The measured electron affinity of strontium is 5.0 kJ/mol. The electron affinity of argon is not positive, as its atom forms no stable anion. The electron affinity of silicon is 134 kJ/mol. Xenon has no positive electron affinity: its atomic anion is unbound. The element europium has an electron affinity of 11 kJ/mol. Gadolinium has an electron affinity of 20 kJ/mol.